Computed values

Q: What does r²SCAN+rVV10 give for CdIn (R-3m, rhombohedral)?
A: The shear modulus is 17 GPa and the Young's modulus is 45 GPa.

Q: What does r²SCAN+rVV10 give for MnSeF (P3m1, trigonal)?
A: The shear modulus is 13.7 GPa, the Young's modulus is 36.8 GPa, the Poisson ratio is 0.34, the density is 4.85 g/cm³, the hydrostatic bulk modulus is 29.9 GPa and the universal anisotropy index is 3.3.

Q: What does r²SCAN+rVV10 give for NaMg2AlS4 (Pmn2_1, orthorhombic)?
A: The shear modulus is 18 GPa and the Young's modulus is 47 GPa.

Q: What does r2SCAN meta-GGA give for MgSeO4 (Cmcm, orthorhombic)?
A: The shear modulus is 47 GPa and the Young's modulus is 115 GPa.

Q: What does r2SCAN meta-GGA give for Sr2PdAl3 (P63/mmc)?
A: The shear modulus is 36.7 GPa, the Young's modulus is 90.4 GPa, the Poisson ratio is 0.23, the density is 4.45 g/cm³, the hydrostatic bulk modulus is 54.6 GPa and the universal anisotropy index is 0.13.

Q: What does r²SCAN+rVV10 give for MnPSe3 (R-3)?
A: The shear modulus is 18.0 GPa, the Young's modulus is 44.8 GPa, the Poisson ratio is 0.25, the density is 4.58 g/cm³, the hydrostatic bulk modulus is 24.1 GPa and the universal anisotropy index is 3.1.
Experiment gives it a bulk modulus of 35 GPa (powder, high-pressure XRD equation of state).

Q: What does r2SCAN meta-GGA give for Th2Si (I4/mcm, tetragonal)?
A: The shear modulus is 45 GPa and the Young's modulus is 113 GPa.

Q: What does r2SCAN meta-GGA give for MnNiZn (Imm2, orthorhombic)?
A: The shear modulus is 54.6 GPa, the Young's modulus is 144 GPa, the Poisson ratio is 0.32, the density is 7.82 g/cm³, the hydrostatic bulk modulus is 132 GPa and the universal anisotropy index is 5.4.

Task: estimate the r2SCAN meta-GGA result for Ca3Pd4Sn2 (C2/m, monoclinic).
Answer: shear modulus 25.7 GPa, Young's modulus 68.4 GPa, Poisson ratio 0.33, density 6.38 g/cm³, hydrostatic bulk modulus 64.3 GPa and universal anisotropy index 0.76

Q: What does r²SCAN+rVV10 give for C22H32N4O4 (P-1, triclinic)?
A: The shear modulus is 5.6 GPa, the Young's modulus is 14.6 GPa, the Poisson ratio is 0.31, the density is 1.33 g/cm³, the hydrostatic bulk modulus is 11.1 GPa and the universal anisotropy index is 3.1.

Task: estimate the r2SCAN meta-GGA result for Sc4RhPt2 (R-3m, rhombohedral).
Answer: shear modulus 52.4 GPa, Young's modulus 138 GPa, Poisson ratio 0.31, density 8.32 g/cm³, hydrostatic bulk modulus 122 GPa and universal anisotropy index 0.46

Q: What does r²SCAN+U give for LaFeWO6 (Pc, monoclinic)?
A: The shear modulus is 67.6 GPa, the Young's modulus is 179 GPa, the Poisson ratio is 0.33, the density is 6.76 g/cm³, the hydrostatic bulk modulus is 171 GPa and the universal anisotropy index is 0.14.

Task: estimate the r2SCAN meta-GGA result for VFeRuGe (F-43m, cubic).
Answer: shear modulus 76.4 GPa, Young's modulus 205 GPa, Poisson ratio 0.34, density 9.06 g/cm³, hydrostatic bulk modulus 212 GPa and universal anisotropy index 0.91

Task: estimate the r2SCAN meta-GGA result for YIrAl5 (P4/mmm, tetragonal).
Answer: shear modulus 75.9 GPa, Young's modulus 184 GPa, Poisson ratio 0.21, density 5.46 g/cm³, hydrostatic bulk modulus 107 GPa and universal anisotropy index 0.15

Q: What does r2SCAN meta-GGA give for CaLa2Ag3 (P4/mmm, tetragonal)?
A: The shear modulus is 18.0 GPa, the Young's modulus is 47.9 GPa, the Poisson ratio is 0.33, the density is 6.61 g/cm³, the hydrostatic bulk modulus is 46.8 GPa and the universal anisotropy index is 0.42.

Task: estimate the r2SCAN meta-GGA result for La8Ge5Sb (I-4, tetragonal).
Answer: shear modulus 28.8 GPa, Young's modulus 73.1 GPa, Poisson ratio 0.27, density 6.28 g/cm³, hydrostatic bulk modulus 52.5 GPa and universal anisotropy index 0.14

Task: estimate the r2SCAN meta-GGA result for CoAu3Zn4 (P4/mmm, tetragonal).
Answer: shear modulus 33.7 GPa, Young's modulus 93.4 GPa, Poisson ratio 0.38, density 12.8 g/cm³, hydrostatic bulk modulus 135 GPa and universal anisotropy index 3.9

Q: What does r2SCAN meta-GGA give for PbPdO2 (Imma, orthorhombic)?
A: The shear modulus is 21.6 GPa, the Young's modulus is 60.4 GPa, the Poisson ratio is 0.40, the density is 9.43 g/cm³, the hydrostatic bulk modulus is 89.4 GPa and the universal anisotropy index is 9.4.

Task: estimate the r2SCAN meta-GGA result for Sr2PdIn2Sn4 (I4/mmm, tetragonal).
Answer: shear modulus 12.2 GPa, Young's modulus 34.0 GPa, Poisson ratio 0.39, density 6.67 g/cm³, hydrostatic bulk modulus 51.5 GPa and universal anisotropy index 0.91

Q: What does r²SCAN+rVV10 give for CsRb5Bi2 (P3m1, trigonal)?
A: The shear modulus is 5.2 GPa, the Young's modulus is 13.5 GPa, the Poisson ratio is 0.29, the density is 3.96 g/cm³, the hydrostatic bulk modulus is 10.7 GPa and the universal anisotropy index is 0.81.

Task: estimate the r2SCAN meta-GGA result for Ca2SnIrO6 (P2_1/c, monoclinic).
Answer: shear modulus 74.9 GPa, Young's modulus 197 GPa, Poisson ratio 0.31, density 6.76 g/cm³, hydrostatic bulk modulus 176 GPa and universal anisotropy index 0.26

Q: What does r2SCAN meta-GGA give for TaCu (P4/nmm)?
A: The shear modulus is 39.4 GPa, the Young's modulus is 110 GPa, the Poisson ratio is 0.40, the density is 13.7 g/cm³, the hydrostatic bulk modulus is 186 GPa and the universal anisotropy index is 3.2.

Q: What does r²SCAN+rVV10 give for Cs6InAs3 (P2_1/m, monoclinic)?
A: The shear modulus is 10 GPa and the Young's modulus is 25 GPa.

Q: What does r²SCAN+U give for Cu6MoO8 (Pm-3, cubic)?
A: The shear modulus is 42.7 GPa, the Young's modulus is 118 GPa, the Poisson ratio is 0.38, the density is 6.25 g/cm³, the hydrostatic bulk modulus is 167 GPa and the universal anisotropy index is 6.3.

Q: What does r²SCAN+rVV10 give for Na3SbSe3 (P2_13, cubic)?
A: The shear modulus is 13 GPa and the Young's modulus is 33 GPa.

Q: What does r2SCAN meta-GGA give for InGa (P2_1/m, monoclinic)?
A: The shear modulus is 12.2 GPa, the Young's modulus is 33.9 GPa, the Poisson ratio is 0.38, the density is 6.82 g/cm³, the hydrostatic bulk modulus is 48.7 GPa and the universal anisotropy index is 4.7.

Task: estimate the r2SCAN meta-GGA result for NbCuZnGa (Pmmm, orthorhombic).
Answer: shear modulus 81.3 GPa, Young's modulus 207 GPa, Poisson ratio 0.27, density 8.33 g/cm³, hydrostatic bulk modulus 149 GPa and universal anisotropy index 0.33

Q: What does r2SCAN meta-GGA give for HfNb2CN2 (P-3m1, trigonal)?
A: The shear modulus is 170 GPa and the Young's modulus is 423 GPa.

Q: What does r2SCAN meta-GGA give for CaZrP2 (I4_1/amd, tetragonal)?
A: The shear modulus is 60 GPa and the Young's modulus is 147 GPa.

Task: estimate the r2SCAN meta-GGA result for Ruddlesden–Popper Sr3Ru2O7 (Ccce, orthorhombic).
Answer: shear modulus 60 GPa

Task: estimate the DFT (PBEsol) result for Cu2Be3B (R-3m, rhombohedral).
Answer: shear modulus 137 GPa and Young's modulus 325 GPa

Task: estimate the r2SCAN meta-GGA result for Cu2Al3 (P-3m1, trigonal).
Answer: shear modulus 65 GPa and Young's modulus 165 GPa